Heat capacity at 300 K: calculated and measured

CaPd2Ge2 (I4/mmm). Calculations give 122.9 J/(K mol CaPd2Ge2) with PET-OMAD-S (machine-learned potential) and 124.5 J/(K mol CaPd2Ge2) with PBEsol. Experiment gives 123 J/(mol K) (heat capacity, ThCr2Si2-type tetragonal, single crystal, 300 K, relaxation calorimetry).

monoclinic ZrO2 (P21/c). Calculations give 56.7 J/(K mol ZrO2) with first-order quasi-harmonic phonons in HSE06 (with r²SCAN's k-mesh correction), 56.61 J/(K mol ZrO2) with r2SCAN, 57.27 J/(K mol ZrO2) with PET-OMAD-S (machine-learned potential), 57 J/(K mol ZrO2) with r²SCAN, quasi-harmonic to first order, at constant pressure, with the electrons' part, if any and 56.91 J/(K mol ZrO2) with PBEsol. Experiment gives 55.5 J/(mol K) (heat capacity, 298 K, unstabilized).

pyrolusite (MnO2). Calculations give 52.8 J/(K mol MnO2) with a learned potential, quasi-harmonic to first order, at constant pressure, on a structure that the potential relaxed and DFT didn't and 51.9 J/(K mol MnO2) with r²SCAN+U, quasi-harmonic to first order, at constant pressure, with the electrons' part, if any. Measurements give 54.14 J/(mol K) (heat capacity, pyrolusite, 298 K).

permingeatite (Cu3SbSe4). Calculations give 196 J/(K mol Cu3SbSe4) with r²SCAN, quasi-harmonic to first order, at constant pressure, with the electrons' part, if any and 196 J/(K mol Cu3SbSe4) with r2SCAN. Experiment gives 201 J/(mol K) (heat capacity, 298 K).

chalcopyrite CuGaS2. Calculations give 90.36 J/(K mol CuGaS2) with r2SCAN, 90.12 J/(K mol CuGaS2) with PBEsol, 90.4 J/(K mol CuGaS2) with PET-OMAD-S (machine-learned potential) and 90 J/(K mol CuGaS2) with r²SCAN+rVV10, quasi-harmonic to first order, at constant pressure, with the electrons' part, if any. Measurements give 89.2 J/(mol K) (heat capacity, single crystal).

scheelite-type KTcO4 (I41/a). Calculations give 122.5 J/(K mol KTcO4) with PET-OMAD-S (machine-learned potential) and 121.9 J/(K mol KTcO4) with PBEsol. Measurements give 123.3 J/(mol K) (heat capacity, 298.15 K, low-temperature calorimetry).

RuIn3 (P42/mnm). Calculations give 96.8 J/(K mol RuIn3) with r2SCAN. Measurements give 100 J/(mol K) (heat capacity, single crystal, 300 K, specific heat).

zinc-blende BeS (F-43m). Calculations give 36.6 J/(K mol BeS) with r2SCAN, 36.38 J/(K mol BeS) with PET-OMAD-S (machine-learned potential), 36.4 J/(K mol BeS) with PBEsol, quasi-harmonic to first order, at constant pressure, with the electrons' part, if any, 36.6 J/(K mol BeS) with r²SCAN, quasi-harmonic to first order, at constant pressure, with the electrons' part, if any, 36.4 J/(K mol BeS) with r²SCAN+rVV10, quasi-harmonic to first order, at constant pressure, with the electrons' part, if any, 36.58 J/(K mol BeS) with PBE and 36.14 J/(K mol BeS) with PBEsol. Experiment gives 7.961 cal/(mol K) (heat capacity, 298 K), 34 J/(mol K) (heat capacity, 298 K) and 34.1 J/(mol K) (heat capacity, 298 K).

Ca3Si2O7 (P21/c). Calculations give 214.8 J/(K mol Ca3Si2O7) with r²SCAN, quasi-harmonic to first order, at constant pressure, with the electrons' part, if any. Experiment gives 51.24 cal/(mol K) (heat capacity, 298 K) and 51.066 cal/(mol K) (heat capacity, rankinite, 298 K).

YAB (YAl3(BO3)4) (R32). Calculations give 294 J/(K mol YAl3(BO3)4) with r²SCAN, quasi-harmonic to first order, at constant pressure, with the electrons' part, if any and 294 J/(K mol YAl3(BO3)4) with r2SCAN. Measurements give 274 J/(mol K) (heat capacity, single crystal, 298 K).

K2PtCl4 (P4/mmm). Calculations give 174.4 J/(K mol K2PtCl4) with PBEsol, 172.6 J/(K mol K2PtCl4) with r2SCAN and 173.6 J/(K mol K2PtCl4) with PET-OMAD-S (machine-learned potential). Measurements give 180.2 J/(mol K) (heat capacity, 298 K) and 180.3 J/(mol K) (heat capacity, 298.15 K, National Bureau of Standards selected thermochemical value).

K4Si23 clathrate. Calculations give 588.6 J/(K mol K4Si23) with r²SCAN, quasi-harmonic to first order, at constant pressure, with the electrons' part, if any. Measurements give 1159.6 J/(mol K) for K8Si46 (heat capacity, type-I clathrate, 298 K).

Au2O3 (Fdd2). Calculations give 95.4 J/(K mol Au2O3) with r2SCAN, 96.35 J/(K mol Au2O3) with PET-OMAD-S (machine-learned potential) and 95.85 J/(K mol Au2O3) with PBEsol. Measurements give 114 J/(mol K) (heat capacity, 298 K).

olivine Mg2SiO4. Calculations give 119 J/(K mol Mg2SiO4) with r2SCAN and 119 J/(K mol Mg2SiO4) with r²SCAN, quasi-harmonic to first order, at constant pressure, with the electrons' part, if any. In the lab it is 118.49 J/(mol K) (heat capacity, forsterite, 298 K), 119 J/(mol K) (heat capacity, forsterite, 300 K), 117.9 J/(mol K) (heat capacity, forsterite, 300 K) and 118.5 J/(mol K) (heat capacity, 298 K).

α-quartz GeO2 (P3121). Calculations give 52.5 J/(K mol GeO2) with r2SCAN. Measurements give 52.13 J/(mol K) (heat capacity, hexagonal, 298 K) and 52.09 J/(mol K) (heat capacity, trigonal, C8 type, 298 K).

C40 TaSi2 (P6222). Calculations give 66.6 J/(K mol TaSi2) with r²SCAN, quasi-harmonic to first order, at constant pressure, with the electrons' part, if any, 66.6 J/(K mol TaSi2) with r2SCAN, 66 J/(K mol TaSi2) with first-order quasi-harmonic phonons in HSE06 (with r²SCAN's k-mesh correction), 66.33 J/(K mol TaSi2) with PET-OMAD-S (machine-learned potential) and 66.39 J/(K mol TaSi2) with PBEsol. Measurements give 65.34 J/(mol K) (heat capacity, 298.15 K).